DFT results

Tl2HfSe3 in P21/m by r2SCAN+rVV10 → ∂E$_{g}$/∂p -124 meV/GPa, calculated volumetric deformation potential of the energy gap 4.29 eV, calculated direct band gap deformation potential ∂E$_{g}$,dir/∂ln V 4.33 eV, K 34.7 GPa
Ta6Nb3Ru in P21/m by DFT-r2SCAN → enthalpy of formation -0.12 eV atom⁻¹
ZnNaP in #194 by DFT-PBEsol (remark: without LO-TO splitting) → highest phonon wavenumber at q = 0 (without LO–TO splitting) 346 cm^-1
amorphous Ta82Si18 oxide by r2SCAN+rVV10 (remark: a learned potential made the glass) → ρ 6.482 g/cm^3, E-modulus 78.503 GPa, average number of nearest neighbors per cation 5.189, average bond length 1.897 Å, E$_{form}$ -3.000 eV atom⁻¹
SnFeNb in #216 by DFT-r2SCAN → real part of the dielectric function at 633 nm 15, ε″(633 nm) 21
Pd$_{9}$Fe$_{2}$V in #123 by DFT-r2SCAN → Fe–Pd nearest-neighbor distance 2.72 Å, d$_{NN}$(Pd–Pd) 2.73 Å, V–Pd nearest-neighbor distance 2.73 Å
GaPtRh$_{2}$ in #123 by DFT-r2SCAN → enthalpy of formation -0.36 eV atom⁻¹
PdCo$_{5}$S$_{8}$ in #216 by DFT-r2SCAN → mass density 5.12 g/cm^3
C$_{6}$H$_{12}$Cl$_{2}$MnN$_{4}$O$_{2}$ in #14 by r2SCAN+rVV10 → manganese 3d occupation number per atom 5.2, centroid of the occupied Mn 3d PDOS (E$_{VBM}$ = 0) -2.05 eV, carbon 2p occupation number per atom 2.7, centroid of the occupied C 2p PDOS (E$_{VBM}$ = 0) -6.24 eV, oxygen 2p occupation number per atom 5.0, centroid of the occupied O 2p PDOS (E$_{VBM}$ = 0) -6.13 eV
boron carbide in #8 by DFT (LDA) → ε(0) 8.3 [experiment: B4C (rhombohedral, R-3m): static permittivity 10]
gallium nitride by DFT-r2SCAN (remark: signs depend on the cell's orientation) → e15 coefficient -0.29 C/m2, e31 coefficient -0.42 C/m2, e33 coefficient 0.75 C/m2 [experiment: piezoelectric coefficient e15 -0.3 C/m² (wurtzite, 298 K), piezoelectric coefficient e31 -0.55 C/m² (wurtzite), piezoelectric coefficient e33 1 C/m² (electromechanical coefficients)]
SnMn$_{2}$AgCl$_{8}$ in #10 by DFT-HSE06 → calculated E$_{g}$ 0.44 eV
sinoite (disilicon dinitride oxide), Mo at an interstitial site ($\mathrm{Mo_{i}}$) by r2SCAN with HSE06 band edges (remark: further charges may be stable) → (3+/2+) CTL above the VBM 1.18 eV, (3+/2+) CTL below the CBM 5.43 eV, (2+/0) CTL above the VBM 3.05 eV, (2+/0) CTL below the CBM 3.56 eV, acceptor ionization energy (0/-) 4.24 eV, (0/-) CTL below the CBM 2.37 eV
β-cadmium tellurite by optB86b-vdW → atomic volume 14.9 Å^3/atom [experiment: volume 14.95 Å³/atom (293 K, diffraction)]
LaBaF$_{5}$ in #15, Y-for-Ba substitution (YBa), site fraction 1/6 by DFT-HSE06 → calculated width of the largest electronic gap close to E$_{F}$ 8.411 eV, calculated energy gap between occupied and unoccupied states 0.300 eV, total spin moment per cell 1 μB, max. atomic spin moment m$_{s}$ 0.092 μB
Sn$_{4}$Fe in #139 by DFT-r2SCAN → DOS at the Fermi level (SOC included) 0.40 per eV per atom